Calculated properties

With r²SCAN+rVV10, we obtain for tetragonal C$_{8}$H$_{24}$FeN$_{2}$Se$_{10}$Sn$_{4}$ (I$\bar{4}$, no. 82) a Pugh's ratio B/G of 1.95, a longitudinal speed of sound of 2.73 km s⁻¹, a v$_{t}$ of 1.51 km s⁻¹, a v$_{m}$ of 1.68 km s⁻¹, a Debye temperature of 202 K and a minimum lattice thermal conductivity κ$_{min}$ of 0.52 W m⁻¹ K⁻¹. With r²SCAN+U+rVV10 shifted to the HSE06 gap, we obtain for tetragonal Cl$_{5}$I$_{2}$Mn$_{2}$Rb$_{3}$ (I4/mmm, no. 139) a long-wavelength limit of the optical refractive index n$_{∞}$ of 1.80, a high-frequency dielectric constant of 3.25, a refractive index at a wavelength of 589 nm of 1.84, a long-wavelength birefringence of 0.037, an optical birefringence at 589 nm of 0.044 and an Abbe value of 31. With r²SCAN, we obtain for orthorhombic Ga$_{5}$Ge$_{2}$ (Pnma, no. 62) a theoretical density of 4.80 g/cm³, a decomposition energy (negative if stable) of 2 meV per atom and an E$_{coh}$ of 3.13 eV per atom. Calculations on orthorhombic Ag$_{2}$Rb$_{2}$Se$_{4}$Ti (C222, no. 21) with r²SCAN+rVV10 yield a ΔE$_{f}$ of -1.1 eV per atom. With r²SCAN, we obtain for orthorhombic Sc$_{3}$YZn$_{2}$ (Pmc2$_{1}$, no. 26) a ΔE$_{f}$ of -0.3 eV per atom. With r²SCAN, we obtain for the (0001) surface of rhombohedral In$_{6}$O$_{12}$W (R$\bar{3}$, no. 148) (outermost layer 3 O, subsurface 3 O and 3 In) a position of filled surface states above the valence band edge of 0.19 eV, a depth of empty surface states below the conduction band minimum of 0.16 eV and an isotropic part of the surface stress tensor (positive for tension) of 3.0 N/m. Calculations on electrons in the conduction band of cubic rubidium hexachlorostannate(IV) (Fm$\bar{3}$m, no. 225) with HSE06 with spin–orbit coupling yield a S at carrier concentration 1e+18 cm⁻³ and T = 900 K of -542 μV/K, a S at carrier concentration 1e+19 cm⁻³ and T = 900 K of -345 μV/K and a S at carrier concentration 1e+20 cm⁻³ and T = 900 K of -163 μV/K. Calculations on monoclinic Pd$_{3}$Se$_{2}$ (C2/c, no. 15) with r²SCAN (remark: elastically unstable) yield a single-crystal elastic constant C11 of 127 GPa, a single-crystal elastic constant C12 of 92.0 GPa, a single-crystal elastic constant C13 of 111 GPa, a single-crystal elastic constant C22 of 165 GPa, a single-crystal elastic constant C23 of 87.4 GPa and a single-crystal elastic constant C33 of 143 GPa. With r²SCAN+rVV10 with HSE06 band edges, we obtain for Pnma BaCu$_{2}$S$_{2}$(101) deposited on P$\bar{3}$m1 La$_{2}$O$_{2}$Se(0001) a VBM of BaCu$_{2}$S$_{2}$ relative to La$_{2}$O$_{2}$Se of 1.28 eV and a CBM of BaCu$_{2}$S$_{2}$ relative to La$_{2}$O$_{2}$Se of 0.05 eV. With r²SCAN+rVV10 and r²SCAN, we obtain for triclinic Ag$_{2}$AsPSe$_{4}$ (P1, no. 1) (remark: signs depend on the cell's orientation) a piezoelectric constant e$_{11}$ of -0.23 C m⁻², a piezoelectric constant e$_{12}$ of -0.04 C m⁻², a piezoelectric constant e$_{13}$ of -0.07 C m⁻², a piezoelectric constant e$_{14}$ of 0.01 C m⁻², a piezoelectric constant e$_{15}$ of 0.01 C m⁻² and a piezoelectric constant e$_{16}$ of 0.01 C m⁻². Calculations on the interface between V(110) and brookite-structured TiO$_{2}$(110) with r²SCAN+rVV10 yield an interfacial distance of 1.09 Å. With HSE06 with spin–orbit coupling, we obtain for electrons in the conduction band of rhombohedral Ba$_{3}$Bi$_{2}$S$_{4}$Te$_{2}$ (R$\bar{3}$m, no. 166) a S at carrier concentration 1e+18 cm⁻³ and T = 300 K of -298 μV/K, a S at carrier concentration 1e+19 cm⁻³ and T = 300 K of -110 μV/K and a S at carrier concentration 1e+20 cm⁻³ and T = 300 K of -25 μV/K. With r²SCAN, we obtain for orthorhombic basic lanthanum carbonate (P2$_{1}$2$_{1}$2$_{1}$, no. 19) (temp. 300 K) a median v$_{g}$ of heat-carrying phonons of 2.5 km s⁻¹. Calculations on a hydrogen interstitial in defect chalcopyrite zinc aluminum telluride (in the growth limit that most favours this defect) with r²SCAN+rVV10 with HSE06 band edges yield a charge-state +1 formation energy (E$_{F}$ at the VB maximum) of 0.77 eV and a charge-state -1 formation energy (E$_{F}$ at the VB maximum) of 2.85 eV. Calculations on trigonal Au$_{2}$CoGa$_{2}$ (P3m1, no. 156) with HSEsol yield a net spin moment of 0.4 μB per atom. Calculations on tetragonal Br$_{4}$CoHg (P$\bar{4}$2c, no. 112) with r²SCAN+U+rVV10 yield an asymptotic Curie temperature of -2.7 K. With HSEsol+SOC, we obtain for orthorhombic Ge$_{2}$Nb$_{2}$TaV (Immm, no. 71) an electronic density of states near the Fermi level (within about 0.2 eV) of 0.439 states/eV per atom. Calculations on tetragonal In$_{2}$S$_{4}$Te (I4/m, no. 87) with r²SCAN and r²SCAN+rVV10 yield a maximum polar-mode LO frequency ω$_{LO}$ of 323 cm-1. Calculations on Zr3Nb2Ir3 (P63/mcm) with r²SCAN yield an imaginary part of the interband dielectric function at 0.5 eV of 64, an imaginary part of the interband dielectric function at 0.75 eV of 39, an imaginary part of the interband dielectric function at 1 eV of 32, an imaginary part of the interband dielectric function at 1.25 eV of 27, an imaginary part of the interband dielectric function at 1.5 eV of 32 and an imaginary part of the interband dielectric function at 2 eV of 25. Calculations on Sr3InN3 (P63/m) with r²SCAN shifted to the HSE06 gap yield a long-wavelength limit of the optical refractive index n$_{∞}$ of 2.53, a high-frequency dielectric constant of 6.42, a refractive index at a wavelength of 589 nm of 2.95, a long-wavelength birefringence of 0.448, an optical birefringence at 589 nm of 0.621 and a direct absorption onset at α = 1 μm⁻¹ of 1.62 eV. Calculations on Sc5AsP4 (I4/m) with r²SCAN yield an imaginary part of the interband dielectric function at 0.5 eV of 2.6, an imaginary part of the interband dielectric function at 0.75 eV of 0.58, an imaginary part of the interband dielectric function at 1 eV of 4.3, an imaginary part of the interband dielectric function at 1.25 eV of 16, an imaginary part of the interband dielectric function at 1.5 eV of 16 and an imaginary part of the interband dielectric function at 2 eV of 14. Calculations on tetragonal Al$_{5}$BLa$_{6}$O$_{24}$Sc$_{4}$ (I$\bar{4}$c2, no. 120) with r²SCAN+U, at the ground state's structure yield an estimated energy separation from the Ce³⁺ 5d state to the conduction band minimum of 0.38 eV. Calculations on Gd2IrO6 (P212121) with r²SCAN yield a Pugh's ratio B/G of 2.37, a longitudinal speed of sound of 5.12 km s⁻¹, a v$_{t}$ of 2.66 km s⁻¹, a v$_{m}$ of 2.98 km s⁻¹, a Debye temperature of 373 K and a minimum lattice thermal conductivity κ$_{min}$ of 1.0 W m⁻¹ K⁻¹. Calculations on monoclinic CoMg$_{2}$N$_{2}$ (C2/m, no. 12) with r²SCAN yield an EFG tensor eigenvalue V$_{zz}$ for Co of -2.73 ×10²¹ V/m², a cobalt electric field gradient (EFG) asymmetry parameter of 0.45, an absolute value of eQV_zz/h at the cobalt nucleus of 27.7 MHz and a Co NQR frequency ν$_{NQR}$ (highest line) of 5.82 MHz. Calculations on rock-salt AgF (Fm-3m) with HSE06 with spin–orbit coupling yield a S (undoped, τ ∝ 1/DOS, 900 K) of -670 μV/K. Experimentally, unstrained Ba2GeSe4 (P21/m) has a volume of 30.72 Å³/atom (diffraction). Calculations on orthorhombic Ba$_{2}$GeSe$_{4}$ (Ama2, no. 40) ((001) plane strained biaxially by -2.4%) with PET-OMAD-S (machine-learned potential) yield a V/N of 31 A^3/atom. With r²SCAN, we obtain for pseudowollastonite-type NO$_{2}$SiY (C2/c, no. 15) a calculated derivative of the smallest direct gap with respect to ln V of -0.81 eV and an inverse volume compressibility of 116 GPa. With r²SCAN+U, we obtain for tetragonal CrGaO$_{6}$Te (P4$_{2}$nm, no. 102) an in-plane (ab) hole effective mass of 12 m_0 and an effective hole mass along the crystallographic c axis of 14 m_0. Calculations on triclinic Br$_{8}$Hg$_{2}$InK (P$\bar{1}$, no. 2) with r²SCAN+rVV10 yield an In 5p electron count per atom (filled states) of 1.5, a Br 4p electron count per atom (filled states) of 5.5 and an occupied Br 4p band center relative to the valence band maximum of -1.39 eV. With r²SCAN+U and HSE06, we obtain for BaFe2(PO4)2 (P1) a high-frequency dielectric constant of 3.13, a phonon contribution to the static permittivity of 6.84, an optical index n of 1.77, a birefringence Δn of 0.085, a below-bandgap Fresnel reflectance of 0.077 and an electronic polarizability of 16.0 Å³ per formula unit. Calculations on tetragonal AlAu$_{2}$InSr (I$\bar{4}$m2, no. 119) with r²SCAN yield a g(E$_{F}$) of 0.50 per eV per atom. Calculations on monoclinic CeNa$_{3}$Pa$_{2}$Se$_{6}$ (C2/m, no. 12) with r²SCAN+rVV10 yield a V/N of 26 A^3/atom.